| formula | symmetry | functional | result | measured |
|---|---|---|---|---|
| K2Cr2US6 | C2/m | DFT (r2SCAN) | electron effective mass 1.20 m₀ | - |
| UAsS | P4/nmm | DFT (LDA) | DOS within ~0.4 eV of EF 1.720 states/eV per atom; spin polarization around the Fermi energy 63.58 %; highest spin moment of any atom 1.798 Bohr magnetons | ordered moment = 1.24 μB (for U, by neutron scattering) |